Computed values

- CsNa$_{2}$BiCl$_{6}$ (cesium sodium bismuth chloride) (space group R3): r2SCAN+rVV10 nearest neighbours (Bi–Cl) 2.69 Å, nearest neighbours (Na–Cl) 2.73 Å, nearest neighbours (Cs–Cl) 3.34 Å
- Cs$_{4}$SnO$_{4}$ (cesium tin oxide) (space group P2$_{1}$/c): r2SCAN+rVV10 energy above hull 0.0 meV/atom, cohesive energy 3.69 eV/atom, density 5.23 g/cm³, formation energy with spin-orbit coupling -1.696 eV/atom
- ScAsF$_{8}$ (space group Pnma): r2SCAN+rVV10 formation energy -3.1 eV/atom
- 4H-SiC with an a-Ti$_{0.9}$B$_{0.1}$O$_{1.19}$N$_{0.51}$ overlayer: r2SCAN with hybrid band edges (remark: a learned potential made the glass; this method failed a lab check: barrier for electrons) electron barrier -0.724 eV
- orthorhombic PtSi (space group Pnma), -2% uniaxial strain along [001]: r²SCAN volume 15 Å³/atom; vs experiment: unstrained PtSi (Pnma): volume 14.95 Å³/atom (diffraction)
- Lu-Co-In compound Lu$_{8}$CoIn$_{3}$ (space group P6$_{3}$mc): r²SCAN volume 25 Å³/atom
- V10Mo (space group C2/m): r²SCAN volume 14 Å³/atom
- C$_{10}$H$_{16}$N$_{2}$O$_{7}$ (space group P1), hydrogen monovacancy, crystallographic site 1a located at 0.67, 0.71, 0.48: DD-RSH-CAM (remark: further charges may be stable) transition level above valence band (+1/-1) 2.70 eV, transition level below conduction band (+1/-1) 3.56 eV
- Fe-Ir-Zn compound Fe$_{14}$IrZn (space group Cmmm): r²SCAN formation energy 0.0 eV/atom
- Hf5FeZn4 (space group P4/mmm): r²SCAN site moments (Fe) 1.63 μB
- NaGeI$_{3}$ (space group P2$_{1}$/m): r2SCAN+rVV10 electrons per atom (filled shells, Ge 4s) 2.0, band centre from the valence band top (filled shells, Ge 4s) -6.34 eV, electrons per atom (filled shells, Ge 4p) 1.9, electrons per atom (filled shells, I 5p) 5.3, band centre from the valence band top (filled shells, I 5p) -1.66 eV
- AlSiO$_{3}$ (space group P-31m): r²SCAN net magnetic moment 0.0 μB/atom
- TbCsGeBr$_{6}$ (space group P312): r2SCAN+rVV10 electron density of states mass 2.5 m_e, effective density of conduction states at 300 K 9.7e+19 per cm³, distance to the next conduction band 0.23 eV, hole mass 18 m_e, hole density of states mass 15 m_e, effective density of valence states at 300 K 1.4e+21 per cm³
- ordered In$_{0.2}$Al$_{0.8}$P (space group R3m), biaxial ε$_{∥}$ = +1%, (0001) plane: r2SCAN+D4 calculated smallest direct gap 2.382 eV
- NaMn(CO3)(PO4) (space group P21): r2SCAN+U hole mass (along b) 2.5 m_e, hole mass (at 29° from [10−1]) 21 m_e, hole mass (at 2° from [101]) 40 m_e
- CaTi$_{2}$O$_{5}$ (calcium titanium oxide) (space group Cmcm): r²SCAN bulk over shear modulus 2.79, longitudinal sound speed 7.85 km/s, transverse sound speed 3.87 km/s, mean sound speed 4.34 km/s, Debye temperature 556 K, minimum lattice thermal conductivity 1.6 W/(m K)